{"formula": "Zn7IrSr2", "sg": "P-4m2, #115", "xc": "r2SCAN", "electrons per atom (filled shells, Ir 5d)": 8.7, "band centre from the Fermi level (filled shells, Ir 5d) [eV]": -2.12, "electrons per atom (filled shells, Zn 3d)": 10, "band centre from the Fermi level (filled shells, Zn 3d) [eV]": -7.37}
{"formula": "In2ClF", "sg": "P21/m", "xc": "r²SCAN+rVV10", "calculated least direct gap [eV]": 1.06}
{"formula": "K2Ga3", "sg": "I4/mmm", "xc": "r2SCAN", "mean Bader charge (K) [e]": 0.73, "mean Bader charge (Ga) [e]": -0.49}
{"formula": "InPd", "sg": "Pm-3m, #221", "case": "uniaxial strain ε = -0.8% along [110]", "xc": "SevenNet-l3i5 (machine-learned potential)", "lowest optical phonon at the zone centre (negative if imaginary) [cm⁻¹]": 123.0}
{"formula": "In4PAs3", "sg": "R-3m", "xc": "MS0", "density of states within about 0.2 eV of the Fermi level [states/eV per atom]": 0.540}
{"formula": "MnCaF6", "sg": "Fm-3m, #225", "xc": "PBEsol+U", "volume [Å³ per atom]": 17}
{"formula": "K2Mg2SbP", "sg": "P4mm", "case": "1 + 1 superlattice", "xc": "r²SCAN+rVV10", "remark": "doubtful", "hole mass (harmonic mean over directions) [m_e]": 0.593}
{"formula": "Cu2Ni3", "sg": "R-3m, #166", "xc": "r2SCAN", "mean Bader basin volume (Ni) [Å³]": 10.8, "mean Bader basin volume (Cu) [Å³]": 11.0}
{"formula": "RhSbS3", "sg": "Pnma", "case": "Sn on Sb's site, in the growth that favours it most", "xc": "r²SCAN with HSE06 band edges", "remark": "further charges may be stable", "formation energy with Fermi level at valence band top (charge -1) [eV]": 0.89}
{"formula": "Cl3F", "sg": "Cmc21", "case": "at 8 GPa", "xc": "r²SCAN+D3(BJ)", "lowest optical phonon at the zone centre (negative if imaginary) [cm⁻¹]": -34.46}
{"formula": "barium aluminum borate difluoride", "sg": "P-62c, #190", "case": "F-site vacancy, optimal growth conditions for forming the defect", "xc": "r²SCAN with HSE06 band edges", "remark": "further charges may be stable", "formation energy with Fermi level in mid gap [eV]": -0.06}
{"formula": "GaMgLa2", "sg": "Cmcm, #63", "xc": "r2SCAN", "formation energy [eV per atom]": -0.4}
{"formula": "ZnTi3C", "sg": "Cmcm, #63", "xc": "r2SCAN", "field gradient Vzz (Zn) [×10²¹ V/m²]": 6.42, "field gradient's asymmetry (Zn)": 0.66, "quadrupole coupling size (Zn) [MHz]": 18.9, "highest NQR line (Zn) [MHz]": 5.30, "field gradient Vzz (C) [×10²¹ V/m²]": 0.31, "field gradient's asymmetry (C)": 0.61}
{"formula": "CrNiPdPt", "sg": "I-4m2", "xc": "r2SCAN", "resistivity times mean free path along worst axis [×10⁻¹⁶ Ω m²]": 17.7}
{"formula": "Li4AlCr3O8", "sg": "P2/m", "xc": "r²SCAN+U", "largest atomic moment [μB]": 2.41, "magnetisation [T]": 0.00, "lead of parallel spins over the best other order [meV per magnetic atom]": -50}
{"formula": "TlNpSn2I8", "sg": "P2/m", "xc": "r²SCAN+U", "magnetisation [T]": 0.086}
{"formula": "AgPdBa2", "sg": "P21/m, #11", "xc": "r2SCAN", "elastic constant (C44) [GPa]": 14.6, "elastic constant (C55) [GPa]": 12.1, "elastic constant (C66) [GPa]": 16.9, "elastic constant (C15) [GPa]": -3.1, "elastic constant (C25) [GPa]": -1.0, "elastic constant (C35) [GPa]": -1.4}
{"formula": "Ag6GeO8S", "sg": "I41/amd, #141", "case": "mobile holes (h⁺)", "xc": "HSE06 + spin-orbit coupling", "Seebeck coefficient at 900 K (doping 1e+18 per cm³) [μV/K]": 22, "Seebeck coefficient at 900 K (doping 1e+19 per cm³) [μV/K]": 440, "Seebeck coefficient at 900 K (doping 1e+20 per cm³) [μV/K]": 269, "Seebeck coefficient at 900 K (doping 1e+21 per cm³) [μV/K]": 90}
{"formula": "Cs5NiO6", "sg": "P-1, #2", "xc": "r²SCAN+U", "calculated least direct gap [eV]": 0.46, "calculated band gap with spin-orbit coupling [eV]": 0.32}
{"formula": "InAg2AsS4", "sg": "P1, #1", "xc": "r²SCAN shifted to the HSE06 gap", "refractive index at long wavelengths": 2.97, "electronic permittivity": 8.81, "refractive index at 589 nm": 3.33, "birefringence at long wavelengths": 0.156, "birefringence at 589 nm": 0.389, "onset of direct absorption at 1 per μm [eV]": 1.65}
{"formula": "Cu2KF5", "sg": "C2/c, #15", "xc": "HSE06", "calculated band gap [eV]": 4.6}
{"formula": "Y2MgBaO5", "sg": "Immm, #71", "case": "(100) slab, t_film = 3.8 Å", "xc": "HSE12", "calculated band gap [eV]": 4.1}
{"formula": "CdCsP3O9", "sg": "Pnma, #62", "xc": "r2SCAN", "mean on site force constant (Cs) [N/m]": 36, "mean on site force constant (Cd) [N/m]": 141, "mean on site force constant (P) [N/m]": 1029, "mean on site force constant (O) [N/m]": 379}
{"formula": "Cr6DyGe6", "sg": "Amm2, #38", "xc": "r2SCAN", "mean Bader basin volume (Dy) [Å³]": 15.9, "mean Bader basin volume (Cr) [Å³]": 12.1, "mean Bader basin volume (Ge) [Å³]": 19.4}
{"formula": "Ta2Nb6Mo", "sg": "P-1", "xc": "r2SCAN", "interband ε2 (0.5 eV)": 77, "interband ε2 (0.75 eV)": 23, "interband ε2 (1 eV)": 13, "interband ε2 (1.25 eV)": 13, "interband ε2 (1.5 eV)": 15, "interband ε2 (2 eV)": 19}
{"formula": "Fe2YCaO6", "sg": "P21/m, #11", "xc": "r²SCAN+U", "formation energy [eV per atom]": -2.5}
{"formula": "SnBaB12", "sg": "Fm-3m, #225", "xc": "r2SCAN", "energy above hull [meV/atom]": 103, "cohesive energy [eV/atom]": 5.83, "density [g/cm³]": 4.23, "formation energy with spin-orbit coupling [eV/atom]": -0.146}
{"formula": "Cr4RuPd", "sg": "F-43m", "xc": "r2SCAN", "volume [Å³ per atom]": 12}
{"formula": "AlTa4C3", "sg": "P63/mmc, #194", "xc": "PBE+D3", "isotropic shear modulus [GPa]": 160, "isotropic Young's modulus [GPa]": 396, "isotropic Poisson's ratio": 0.238, "elastic constant C11 [GPa]": 480, "elastic constant C12 [GPa]": 136, "elastic constant C13 [GPa]": 149, "experiment": "shear modulus 132 GPa (β, 413 MAX phase), Young's modulus 324 GPa, Poisson's ratio 0.23 (β)"}
{"formula": "PbNaBr2Cl", "sg": "Cmcm, #63", "xc": "r²SCAN+rVV10", "nearest neighbours (Na–Cl) [Å]": 2.70, "nearest neighbours (Pb–Cl) [Å]": 2.88, "nearest neighbours (Na–Br) [Å]": 2.94}
{"formula": "CuC6N6H4O2 homobilayer", "xc": "r²SCAN+rVV10", "remark": "this method failed a lab check: normal stiffness", "normal stiffness [GPa/nm]": 70.7}
{"formula": "WAl6", "sg": "Cmcm", "xc": "r2SCAN", "mean interband ε2 from 800 to 2500 nm": 26}